Experimental results

formula, source, volume of the conventional unit cell [Å³]
"C7H8O2S (P-1, 36 atoms per cell, 293 K, diffraction)", experimental, 371.7
"Ir3Hf (L1_2, Pm-3m, 4 atoms per cell)", experimental, 60.93
"Cu2H5C6N5 (P21/c, 72 atoms per cell, 100 K, diffraction)", experimental, 841.2
"NdOs4Sb12 (filled skutterudite, LaFe4P12-type, Im-3, 34 atoms per cell, 296 K, single crystal X-ray diffraction)", experimental, 806.3
"ZnIn2S4 (polytype IIb, P63mc, 14 atoms per cell, 300 K)", experimental, 316.8
"HfV6Sn6 (P6/mmm, 13 atoms per cell, single crystal, 295 K, single-crystal X-ray diffraction)", experimental, 236.4
"Ti (hcp alpha, P63/mmc, 2 atoms per cell, 298 K, XRD)", experimental, 35.4
"ZrCr2 (C14, P63/mmc, Z = 4)", experimental, 184.6
"NbN (fcc, Fm-3m, 8 atoms per cell, 1773 K)", experimental, 87.97
"C8H16CuN8Ni (P-1, Z = 1, diffraction)", experimental, 343.6
"TaC (fcc, Fm-3m, Z = 4, pyrolytic deposit)", experimental, 86.94
"Ni3Si (β1, L1_2, Pm-3m, Z = 1, phase stable below 1040 C)", experimental, 43.06
"AgN3O4 (Pbca, 64 atoms per cell, 200 K, diffraction)", experimental, 787.1
"MoOPO4 (tetragonal, P4/n, Z = 2, single crystal, single-crystal x-ray diffraction)", experimental, 165.5
"NaCrS2 (rhombohedral, R-3m, hexagonal axes, 12 atoms per cell)", experimental, 212.1
"NdSe2 (Cu2Sb type, P4/nmm, 6 atoms per cell)", experimental, 143.6
"MnPt (P4/mmm, Z = 1, diffraction)", experimental, 27.58
"Mg3N2 (Ia-3, Z = 16)", experimental, 989.7
"Na2MnGe2Se6 (I4/mcm, 44 atoms per cell, 153 K, diffraction)", experimental, 1152
"Cs2CuF4 (K2NiF4 type, I4/mmm, Z = 2, diffraction)", experimental, 272
"BiCuTeO (P4/nmm, 8 atoms per cell)", experimental, 155.5
"YVO4 (I41/amd, 24 atoms per cell, diffraction)", experimental, 318.8
"ZrSe4Cl6 (P42/ncm, Z = 4, diffraction)", experimental, 1236
"IrSb3 (skutterudite, Im-3, Z = 8)", experimental, 791.5
"K3BP2 (C2/c, Z = 4, diffraction)", experimental, 700.7
"As2H16C3N2O8 (C2/c, 124 atoms per cell, 293 K, diffraction)", experimental, 1060
"TbAl2Si2 (P-3m1, Z = 1, diffraction)", experimental, 100
"PtGa2 (fluorite, Fm-3m, 12 atoms per cell, 298 K)", experimental, 207.5
"BaBeF4 (Pnma, Z = 4, diffraction)", experimental, 332.7
"NaP2H12C3NO8 (P-1, Z = 2, 120 K, diffraction)", experimental, 485.2
"MnTe (P63/mmc, Z = 2, polycrystal, 290 K, neutron powder diffraction)", experimental, 99.41
"SrZrO3 (Pnma, 20 atoms per cell, diffraction)", experimental, 275.8